Calculated properties

We ran DFT (r2SCAN) on Ca3Ir (Pnma) and found that its Im ε_inter at ħω = 0.5 eV is 44, its Im ε_inter at ħω = 0.75 eV is 30, its Im ε_inter at ħω = 1 eV is 26, its Im ε_inter at ħω = 1.25 eV is 22, its Im ε_inter at ħω = 1.5 eV is 17 and its Im ε_inter at ħω = 2 eV is 13. When SiSbSe3 (R-3) is calculated with r²SCAN+D3(BJ), the conduction-band effective mass is 0.18 mₑ. We ran DFT (r2SCAN) on SrAu3Sn3 (Pmmn) and found that its Im ε_inter at ħω = 0.5 eV is 83, its Im ε_inter at ħω = 0.75 eV is 57, its Im ε_inter at ħω = 1 eV is 48, its Im ε_inter at ħω = 1.25 eV is 40, its Im ε_inter at ħω = 1.5 eV is 36 and its Im ε_inter at ħω = 2 eV is 24. When SiO2 (Imma) is calculated with hybrid DFT (HSE06), the calculated lowest direct bandgap is 7.27 eV and the calculated Eg (with SOC) is 7.27 eV. Measurements on SiO2 (P42/mnm) find an optical gap of 8.75 eV (single crystal, 290 K, optical absorption threshold). Measurements on SiO2 (α-quartz, P3121) find a band gap of 8.9 eV. When Ti5Ru4Ag (P4/mmm) is calculated with DFT (r2SCAN), the mean atomic volume is 15.0 Å³/atom. We ran DFT (PBEsol) on PtPd2Ni4 (R3m) (spins ferromagnetic) and found that its a is 2.639 Å, its c lattice constant is 43.54 Å, its density is 12.19 g/cm^3 and its nearest-neighbor distance averaged over all atoms is 2.542 Å. When β-FeB4O7 is calculated with r²SCAN+U, the bulk modulus B0 is 229 GPa. We ran MACE-MPA-0 (machine-learned potential) on CdZrO3 (cadmium zirconate) (R-3c) and found that its mean atomic volume is 13.5 Å³/atom.